Computed values

CuBS2 (I-42d), As substituting for B, 1 in 10
functional: DD-RSH-CAM
calculated largest gap near EF: 1.925 eV
calculated HOMO-LUMO gap: 1.925 eV
expt.: CuBS2 (I-42d): optical gap = 3.61 eV (at an unstated temperature, by diffuse reflectance, on a powder)

In4GaAl2As7 (R3m), neutral Al-on-In antisite (site 4 of 4), 42-atom cell
functional: HSE06 hybrid DFT
calculated largest gap near EF: 0.803 eV
calculated HOMO-LUMO gap: 0.803 eV

rhombohedral LaAlO3 (R-3c)
functional: DFT-LDA
calculated largest gap near EF: 3.938 eV
calculated HOMO-LUMO gap: 3.938 eV
expt.: band gap = 5.6 eV (single crystal, optical measurement)

Pb8Se3Te5 (P2/m)
functional: DFT (PBEsol)
calculated largest gap near EF: 0.259 eV
calculated HOMO-LUMO gap: 0.259 eV

hafnium germanate (HfGeO₄) (Cmmm), neutral hafnium-on-germanium antisite, periodic cell with 24 atoms
functional: DFT (PBEsol)
calculated largest gap near EF: 2.181 eV
calculated HOMO-LUMO gap: 2.181 eV

GeSi₇ (Pmma), aluminum incorporated on the silicon sublattice (site 4 of 5), 1/28 substitution
functional: HSE06 hybrid DFT
calculated largest gap near EF: 0.770 eV
calculated HOMO-LUMO gap: 0.000 eV

pyrite-type SiN₂, platinum incorporated on the silicon sublattice, with 25% platinum
functional: HSE06 hybrid DFT
calculated largest gap near EF: 3.792 eV
calculated HOMO-LUMO gap: 3.792 eV

InGa₇Te₃Se₅ (P3m1), aluminum incorporated on the gallium sublattice (site 3 of 7), 1/21 substitution
functional: DD-RSH-CAM
calculated largest gap near EF: 1.318 eV
calculated HOMO-LUMO gap: 1.318 eV

Cd₄OF₆ (P4₂/nmc), chlorine incorporated on the fluorine sublattice (site 1 of 2), 1/24 substitution
functional: HSE12s
calculated largest gap near EF: 4.060 eV
calculated HOMO-LUMO gap: 4.060 eV

MgSc₂MoO₆ (R3)
functional: r2SCAN+rVV10
calculated largest gap near EF: 2.615 eV
calculated HOMO-LUMO gap: 0.000 eV

Rb2LiFeF6 (Fm-3m)
functional: SCAN+rVV10
calculated largest gap near EF: 2.586 eV
calculated HOMO-LUMO gap: 2.586 eV

Ga₃AlP₂As₂ (P-4m2), beryllium incorporated on the aluminum sublattice, 1/4 substitution
functional: HSE06 hybrid DFT
calculated largest gap near EF: 2.012 eV
calculated HOMO-LUMO gap: 0.000 eV